Simulation summary

crystal	space group	method	remark	result	expt.
amorphous Sb19Se81	-	r2SCAN+rVV10	-	density (d) 4.686 g cm⁻³; bond length (mean) 2.512 Å	-
Mg₆Cd₃Tl	P2₁/m	DFT-r2SCAN	-	theoretical density 5.27 g cm⁻³; energy relative to competing phases 18 meV/atom; energy of cohesion 1.63 eV/atom; DOS at EF 0.31 per eV per atom	-
BaIn₄Sn₂	Cmmm	DFT-r2SCAN	-	theoretical density 6.46 g cm⁻³	-
B₆P	R3̄m	DFT-PBEsol	-	theoretical density 2.622 g cm⁻³; average nearest-neighbor distance 1.762 Å; unit cell dimension a 5.971 Å; c 11.79 Å; avg. NN distance at the P site (3 neighbors) 1.909 Å	density 2.597 g/cm³ (boron carbide type, 300 K, X-ray), a = 5.992, c = 11.861 Å (rhombohedral, ceramic, hexagonal setting, powder X-ray diffraction)
BeAlB₃O₇	P4̄3m	DFT-r2SCAN	-	theoretical density 3.10 g cm⁻³; energy relative to competing phases -26 meV/atom; energy of cohesion 6.66 eV/atom	-
TiVN₂	P4/mmm	DFT-r2SCAN	-	theoretical density 5.67 g cm⁻³; energy relative to competing phases 25 meV/atom; energy of cohesion 6.36 eV/atom; DOS at EF 0.34 per eV per atom	-
Sn₂(BF₄)F₃	Pnma	r2SCAN+rVV10	-	theoretical density 4.15 g cm⁻³; energy relative to competing phases -7 meV/atom; energy of cohesion 4.68 eV/atom	-
Co₇Pt	Fm3̄m	DFT-r2SCAN	-	theoretical density 10.93 g cm⁻³; energy of cohesion 4.83 eV/atom; DOS at EF 0.80 per eV per atom	-
Fe₄Co₅	I4/mmm	DFT-r2SCAN	-	theoretical density 8.47 g cm⁻³; energy relative to competing phases 53 meV/atom; energy of cohesion 4.83 eV/atom; DOS at EF 0.60 per eV per atom	-
NiIn₅	I4/mcm	DFT-r2SCAN	-	theoretical density 7.875 g cm⁻³; average nearest-neighbor distance 2.832 Å; unit cell dimension a 7.022 Å; c 10.82 Å; shortest Ni–X distance (X any atom) 2.706 Å	-
MnFe₂Pd	P4/mmm	DFT-r2SCAN	-	theoretical density 8.41 g cm⁻³; energy relative to competing phases 127 meV/atom; energy of cohesion 4.31 eV/atom; DOS at EF 0.34 per eV per atom	-
Zn2Mo3O8	P63mc	r2SCAN+U+rVV10	-	theoretical density 6.40 g cm⁻³; energy relative to competing phases 87 meV/atom	-
amorphous Si₀.₇₆Ca₀.₂₄O₀.₆₇N₀.₇₃	-	r2SCAN+rVV10	a learned potential made the glass	mass per unit volume 2.88 g cm⁻³	-
KCu2PS4	Pmn21	DFT-r2SCAN	-	theoretical density 2.89 g cm⁻³; energy relative to competing phases 65 meV/atom; energy of cohesion 3.56 eV/atom	-
InSn₁₆(BF₄)₇F₂₈	Cm	r2SCAN+rVV10	-	theoretical density 4.29 g cm⁻³; energy relative to competing phases 18 meV/atom; energy of cohesion 4.60 eV/atom	-
Ca₆PdBi₂	P6̄2m	r2SCAN+rVV10	-	theoretical density 4.59 g cm⁻³	-
LiAgO₂	C2/m	DFT-HSE06	-	theoretical density 5.592 g cm⁻³; average nearest-neighbor distance 2.014 Å; unit cell dimension a 5.854 Å; b lattice parameter 2.929 Å; c 5.784 Å; lattice angle β of the conventional cell 118.5 deg	-
beta-SrBr₂	Fm3̄m	DFT-r2SCAN	-	theoretical density 4.05 g cm⁻³; energy relative to competing phases 11 meV/atom; energy of cohesion 3.89 eV/atom	SrBr2 (P4/n): cohesive energy 263.6 kcal/mol; SrBr2 (tetragonal, P4/n): density 4.216 g/cm³ (298 K)
ZnInAlF₆	Imma	DFT-r2SCAN	-	theoretical density 4.21 g cm⁻³	-
Ni₃Pd₂Cu₃	P4mm	DFT-r2SCAN	-	theoretical density 9.95 g cm⁻³; energy relative to competing phases 71 meV/atom; energy of cohesion 4.23 eV/atom; DOS at EF 0.61 per eV per atom	-
CeRh3B	Pm-3m	DFT-r2SCAN	-	theoretical density 10.24 g cm⁻³; energy relative to competing phases -1 meV/atom; energy of cohesion 6.09 eV/atom	-
RbEu(NH₂)₃	C2/c	DFT-r2SCAN	-	theoretical density 3.37 g cm⁻³	-
Ag₃AlP₂	Cmce	r2SCAN+rVV10	-	theoretical density 6.28 g cm⁻³; energy relative to competing phases 180 meV/atom; energy of cohesion 3.46 eV/atom	-
La₃In₂Ga₃O₁₂	Ia3̄d	DFT-r2SCAN	-	theoretical density 6.39 g cm⁻³; energy relative to competing phases -23 meV/atom; energy of cohesion 5.67 eV/atom	-